Simulation summary

formula  space group  system  functional  remark  result  expt.
ordered LiI0.5Br0.5  I-42d  shells: Br 4p I 5p  PBE-1/2 on Br 4p and I 5p  -  energy gap from PBE-1/2 applied to the bromine 4p and iodine 5p shells 6.65 eV  -
magnesium difluoride  P42/nmc  -  r²SCAN  -  cell volume per atom 10.5 Å³/atom  MgF2 (P42/mnm): volume 10.88 Å³/atom (diffraction)
Li2CuGe  F-43m  -  PET-OMat-S (machine-learned potential)  -  compression modulus 62 GPa  -
Ti2TaC3  P-3m1  -  PET-OMAD-S (machine-learned potential)  -  formation energy from the elements -0.90 eV/atom  -
NaMnSb  P4/nmm  -  r²SCAN+rVV10  -  mass density 4.56 g/cm³; E_hull (compound itself excluded from the hull) -134 meV atom⁻¹; energy of cohesion 2.96 eV/atom  density 4.39 g/cm³ (Cu2Sb type, measured density)
BaSr2Br6  I4/mmm  -  HSE06  -  computed smallest direct band-gap energy E_g,dir 5.57 eV  -
CsCuCl2  Cmcm  -  r²SCAN+rVV10, averaged at 300 K  -  average hole effective mass 3.89 m0  -
SrCuMn2O6  C2/m  -  r²SCAN  -  formation energy from the elements -2.05 eV/atom  -
KMgAs  P4/nmm  -  LDA (VWN)  -  electron effective mass m* 0.13 m0  -
Mg2PI  R-3m  -  r²SCAN+rVV10  -  electron DOS mass 2.279 m0; m*_e along the lightest axis 0.33 m0; electron effective mass in the heaviest direction 4.048 m0; interband spacing to the next-higher band at the electron band edge 0.14 eV; hole DOS mass 2.249 m0; m_h* along the lightest direction 0.357 m0  -
V2SCl2  R3m  -  r²SCAN  -  cell volume per atom 19.7 Å³/atom  -
Ca3Hg4Po  R-3m  -  r²SCAN  -  magnetic moment per atom 0.00 Bohr magnetons per atom  -
Mg2Zn2Mo5N9  R3m  -  PBEsol, quasi-harmonic to first order  -  α_L (directional mean, 300 K, PBEsol) 5.7 ppm/°C; average linear thermal expansion coefficient from 300 to 1000 K calculated with PBEsol 7.2 ppm/°C; PBEsol Grüneisen parameter γ at room temperature 1.50; thermal pressure coefficient αK_T at room temperature (PBEsol) 4.44 MPa/K  -
CdBeSeTe  P3m1  -  PBEsol  -  formation energy from the elements -0.33 eV/atom  -
Sb2SeTe2  -  2D sheet, bilayer, 180° twist, Te on top of Sb  PBE+D3  -  computed electronic band gap 0.38 eV  -
Tl4CaO3  R3m  -  r²SCAN+rVV10  -  magnetic moment per atom 0.00 Bohr magnetons per atom  -
zirconium silicon sulfide  P4/nmm  wavelength: 827, thickness: 10  r²SCAN  -  average 400–700 nm optical absorption per particle volume for a small spherical nanoparticle in water 11.7 μm² per μm³; average 700–1350 nm optical absorption per particle volume for a small spherical nanoparticle in water 5.9 μm² per μm³; average interband ε_2 from 800 to 2500 nm 10.8  -
ε-titanium(II) hydride  -  -  LDA  without LO-TO splitting  highest optical phonon frequency at Γ 1394 cm-1  -
CsCl-type RhMg  Pm-3m  -  PET-OMAD-S (machine-learned potential)  -  formation energy from the elements -0.39 eV/atom  -
SrPdIn2  Cmcm  -  r²SCAN  -  formation energy from the elements -0.70 eV/atom  -
Zr2HfO6  P-3m1  P = 2.5 GPa  AM05  -  electron effective mass m* 0.85 m0  -
Na2TaNbO6  Fm-3m  -  PBE  -  compression modulus 188 GPa  -
strontium metatantalate  P-31m  -  HSE06  -  cell volume per atom 14.5 Å³/atom  SrTa2O6 (Pnma): volume 13.12 Å³/atom (diffraction)
Ti2Cd  I4/mmm  -  r²SCAN  -  mass density 6.34 g/cm³; E_hull (compound itself excluded from the hull) -37 meV atom⁻¹; energy of cohesion 3.56 eV/atom; electronic DOS g(E_F) 0.56 per eV per atom  -
K2S  Fm-3m  -  PBEsol  -  Poisson's ratio ν_H in the Hill approximation 0.286; polycrystalline P-wave velocity 4.258 km/s; polycrystalline shear wave velocity 2.332 km/s; Debye temperature Θ_D from the average sound velocity 241.3 K  -
LiTlGe  F-43m  -  PET-OMAD-S (machine-learned potential)  -  formation energy from the elements -0.10 eV/atom  -
WSi  Pm-3m  -  PW91  -  formation energy from the elements 0.18 eV/atom  -
B2 RuAl  Pm-3m  at 3 GPa  PET-OMAD-S (machine-learned potential)  -  polycrystalline P-wave velocity 6.587 km/s; polycrystalline shear wave velocity 3.553 km/s; Debye temperature Θ_D from the average sound velocity 502.6 K  -
Y5Fe2O12  C2/m  -  r²SCAN+U  -  mass density 5.16 g/cm³; E_hull (compound itself excluded from the hull) 25 meV atom⁻¹; electronic DOS g(E_F) 0.14 per eV per atom  -
half-Heusler ScPtSb  F-43m  -  r²SCAN, of the electrons alone, at long wavelengths  -  n 4.000; n_max − n_min 0.000  -
Mg2Pd4AlSb  P4/mmm  -  r²SCAN  -  mass density 8.10 g/cm³; E_hull (compound itself excluded from the hull) 31 meV atom⁻¹; energy of cohesion 3.95 eV/atom; electronic DOS g(E_F) 0.36 per eV per atom  -
Hf3Ir5Cu  P-62m  -  r²SCAN  -  mass density 17.62 g/cm³; energy of cohesion 7.16 eV/atom; electronic DOS g(E_F) 0.715 per eV per atom  -